NaBaPdH3 (P63/mmc), H vacancy by r2SCAN with HSE06 band edges => emission FWHM at room temperature for hole capture in charge state 0 0.43 eV
Rb<sub>3</sub>Ca<sub>2</sub>H<sub>4</sub>F<sub>3</sub> (Immm, orthorhombic) by r²SCAN => rubidium 4p occupation number per atom 6.0, normalized first moment of the occupied Rb 4p projected density of states about the VBM -10.06 eV, hydrogen 1s occupation number per atom 1.6, normalized first moment of the occupied H 1s projected density of states about the VBM -0.52 eV, fluorine 2p occupation number per atom 5.8, normalized first moment of the occupied F 2p projected density of states about the VBM -3.91 eV
Zn<sub>3</sub>Al<sub>2</sub>Cr<sub>12</sub>Se<sub>24</sub> (I-4m2, tetragonal) by r²SCAN => E above hull 4 meV per atom, E<sub>coh</sub> per atom 3.66 eV per atom, mass density 5.26 g cm⁻³
MoTeO<sub>6</sub> (R-3, rhombohedral), at 300 K by r²SCAN => frequency at which the normalised accumulated lattice thermal conductivity for 100 nm crystallites reaches 50% 109 cm-1, frequency at which the normalised accumulated lattice thermal conductivity for 100 nm crystallites reaches 90% 217 cm-1
Cu<sub>5</sub>Si<sub>2</sub>S (Cmcm, orthorhombic) by r²SCAN => total magnetic moment per atom 0.00 μB per atom
C<sub>18</sub>H<sub>14</sub>ClN<sub>3</sub>O<sub>3</sub> (P-1, triclinic) by r2SCAN+rVV10 => carbon 2p occupation number per atom 2.6, normalized first moment of the occupied C 2p projected density of states about the VBM -5.10 eV, hydrogen 1s occupation number per atom 0.6, normalized first moment of the occupied H 1s projected density of states about the VBM -6.40 eV, oxygen 2p occupation number per atom 4.5, normalized first moment of the occupied O 2p projected density of states about the VBM -4.43 eV
Rh<sub>2</sub>S<sub>3</sub> (rhodium sesquisulfide) (R-3c, rhombohedral) by HSE06 => theoretical min. direct gap 1.43 eV, theoretical band gap in the presence of spin-orbit coupling 1.24 eV; vs observed: Rh2S3 (Pbcn): band gap = 0.8 eV (300 K, thermal activation); Rh2S3 (orthorhombic, Pbcn): band gap = 0.8 eV (thermal gap)
MgMn<sub>6</sub>Nb<sub>4</sub>O<sub>18</sub> (P3, trigonal) by r2SCAN+U => ΔE<sub>f</sub> -2.56 eV per atom
Ba<sub>2</sub>Y<sub>2</sub>O<sub>5</sub> (C2/m, monoclinic), N<sub>O</sub> center, site 4i at 0.34 0 0.62, in the growth that favours it most by r2SCAN with HSE06 band edges => defect formation energy E^f for a mid-gap Fermi level 1.62 eV
Ta2MnFe (Fm-3m) by r²SCAN => highest spin moment in any atom-centred sphere 1.54 μB
Al<sub>5</sub>N<sub>2</sub>P<sub>3</sub> (R3m, rhombohedral) by r²SCAN => average volume per atom 16.1 Å^3/atom
PbTiSbO<sub>6</sub> (P-31c, trigonal) by HSE06 => theoretical bandgap energy 0.00 eV
SrO (strontia) (P6<sub>3</sub>/mmc, hexagonal) by AM05 => average volume per atom 20.1 Å^3/atom; vs observed: SrO (Fm-3m): volume = 17.19 Å³/atom (298 K, diffraction)
LaIrBN (P4/nmm, tetragonal) by r²SCAN => plasma frequency 3.25 eV, rms electron group velocity at E<sub>F</sub> 5.15 ×10⁵ m/s, ρλ 26.2 ×10⁻¹⁶ Ω m², minimum plasma frequency 3.12 eV, Drude plasma energy (maximum over directions) 3.31 eV, resistivity × MFP along the best axis 24.1 ×10⁻¹⁶ Ω m²
FePtBr<sub>6</sub> (C2/c, monoclinic) by r2SCAN+U+rVV10 => hole band mass in a direction inclined at 3° to [100] 3.7 m_e, hole effective mass at 3° from the normal to the ab plane 31 m_e
NbMo<sub>3</sub>B<sub>5</sub> (I4<sub>1</sub>/amd, tetragonal) by r²SCAN => average volume per atom 9.9 Å^3/atom